With DFT-HSE06, we obtain for RbKCdO₂ [I4mm, #107] a calculated lowest direct band-gap energy E_dir of 2.942 eV. Calculations on MnCmGe2O7 [Cmme] with r2SCAN+U yield an electron mass parallel to the c-axis of 3.8 m₀, a m_e* along b of 12 m₀ and an a-axis electron effective mass of 17 m₀. With DFT-r2SCAN, we obtain for ZrW₃Fe₈ [P3m1, #156] a g(E_F) of 0.88 per eV per atom. With DFT-r2SCAN, we obtain for Fr₃CuAg₂Bi₂ [C2/m, #12] (C2/m ordering, 33% unlike pairs) (remark: doubtful: it includes the strain energy of another functional's geometry) a relative energy vs. the C2/m ordering with 67% heteroatomic pairs of -0.052 meV/atom. Calculations on Tl₂Cu₂SiTe₄ [Ibam, #72] with DFT-r2SCAN yield a calculated density of 6.90 g/cm³, an energy relative to competing phases of 44 meV/atom, an energy of cohesion of 3.05 eV/atom and a N(E_F) of 0.06 per eV per atom. With DFT-r2SCAN, we obtain for the (110) surface of LiPdTe [F-43m, #216] a surface energy γ of 0.6 J/m^2. Calculations on W₂Al₃Ge [P1, #1] with DFT-r2SCAN yield a volume of 15 Å^3/atom. With r2SCAN+rVV10, we obtain for C30H26Cu3N4O10 [P-1] an energy above the convex hull of 274 meV/atom, an energy of cohesion of 5.04 eV/atom and a calculated density of 1.90 g/cm³. Calculations on O on N's site in Ca2GeSiN4 [I-4] with r2SCAN with HSE06 band edges yield a FWHM at room temperature of the luminescence from hole capture by a centre of charge -1 of 0.64 eV. Calculations on Zn2InRuO6 [C2/c] with DFT-r2SCAN yield an elastic shear modulus of 52.4 GPa, an elastic modulus (E) of 142 GPa, a lateral contraction ratio ν of 0.35, a calculated density of 6.18 g/cm³, a bulk modulus −V(∂P/∂V) of 154 GPa and a universal anisotropy factor A_U of 0.84. With DFT-r2SCAN, we obtain for the (110) surface of TiSn₂O₆ [P4₂/mnm, #136] a surface IP of 7.7 eV. With DFT-r2SCAN, we obtain for Ba2Pd4AgGe3 [P-4m2] an elastic stiffness C11 of 116 GPa, an elastic stiffness C12 of 55.4 GPa, an elastic stiffness C13 of 77.3 GPa, an elastic stiffness C33 of 106 GPa, an elastic stiffness C44 of 29.0 GPa and an elastic stiffness C66 of 11.9 GPa. Calculations on LiGaSe₂ [Pna2₁, #33] (at the r²SCAN equilibrium geometry) with G0W0 from r2SCAN yield a calculated smallest direct gap of 3.78 eV. Experimentally, it has a band gap of 3.3 eV (powder, diffuse reflectance). With DFT-HSE06, we obtain for Al on Zr's site next to Hf on Zr's site in monoclinic ZrO2 [P21/c] a magnetic moment (q = 0) of 1 Bohr magnetons and a magnetic moment (q = -1) of 0 Bohr magnetons. Calculations on SrRhSi₂ [P2₁/m, #11] with DFT-r2SCAN yield an elastic stiffness C46 of -3.7 GPa. With DFT-r2SCAN, we obtain for Co₃AlSi₅ [Imm2, #44] a magnetic moment per atom of 0.0 μB/atom. Calculations on ScMgIn₂ [Cmcm, #63] with DFT-r2SCAN yield a lightness in the CIE L*a*b* color space of 81, a CIE a* of 1, a b* value of 3 and a C* value in CIELAB color space of 3. Calculations on Cr3Si on diamond(110) with DFT-r2SCAN yield an interfacial energy of 4.26 J/m^2. With r2SCAN with HSE06 band edges, we obtain for N on the O site (NO) in P₂O₅ [Fdd2, #43] (Wyckoff position 16b at (0.07, 0.36, 0.47)) (remark: further charges may be stable) an acceptor ionization energy (0/1-) of 2.67 eV and a (0/1-) charge transition level below the CBM of 4.95 eV. With DFT-r2SCAN, we obtain for Ca₃TlN [Pm-3m, #221] a dip position in the reflection spectrum of 440 nm and a dip reflectance of 16 %. With DFT-r2SCAN, we obtain for SrAg2SiSe4 [I222] a volume of 25 Å^3/atom. With DFT-HSE06, we obtain for Ba₂BiSbO₅ [P2₁, #4] a volume of 18 Å^3/atom. Calculations on Na₂ZnBr₄ [Cmmm, #65] with PET-MAD-S 1.6 (machine-learned potential) yield a volume of 28 Å^3/atom. Measurements on Na2ZnBr4 (Pnma) find a volume of 29.81 Å³/atom (diffraction). Calculations on Zr₄Pd₅In [P4/mmm, #123] (+2% strain applied along the [110] axis) with DFT-r2SCAN yield a D(E) averaged from about 0.2 eV below to about 0.2 eV above E_F of 0.875 states/eV per atom, a strain energy of 1.407 meV/atom and a stress along the uniaxial loading direction (positive for tension) of 1.133 GPa. Calculations on RbLi(NO3)2 [P21] with GW (G0W0 from r2SCAN) yield a calculated energy gap of 7.9 eV. With DFT-r2SCAN, we obtain for Ba₃SrZn₄ [P4/mmm, #123] a R at λ = 450 nm of 65 %, a R at λ = 550 nm of 59 %, a R at λ = 633 nm of 55 % and a R at λ = 650 nm of 54 %. Calculations on AlVW₂O₈ [P2/c, #13] with r2SCAN+U yield an elastic stiffness C46 of -8.2 GPa. With DFT-r2SCAN, we obtain for electron self-trapping in PtSnTe [Pca2₁, #29] (remark: no self-trapped carrier was found) a trapping energy E_trap of 0.00 eV. With DFT-r2SCAN, we obtain for Ca₄Pd₅P₅ [Cmcm, #63] an E_f of -1.1 eV/atom. With r2SCAN+U, we obtain for Sr10CuFe4O20 [I4/m] an average atomic basin volume of strontium from Bader analysis of 16.1 Å^3, an average atomic basin volume of copper from Bader analysis of 7.7 Å^3, an average atomic basin volume of iron from Bader analysis of 6.5 Å^3 and an average atomic basin volume of oxygen from Bader analysis of 13.3 Å^3. With DFT-r2SCAN, we obtain for Cs₂AmO₂F₄ [C2/m, #12] an abs(m_spin) on Am (SOC) of 2.45 Bohr magnetons, an abs(m_spin) on O (SOC) of 0.15 Bohr magnetons and a net spin moment μ_S from a spin-orbit calculation of 2.87 μB per formula unit. With r2SCAN+U, we obtain for Li₃MnV₄O₁₂ [P1, #1] an average QTAIM charge of Li of 0.91 e, an average QTAIM charge of Mn of 1.65 e, an average QTAIM charge of V of 2.26 e and an average QTAIM charge of O of -1.12 e.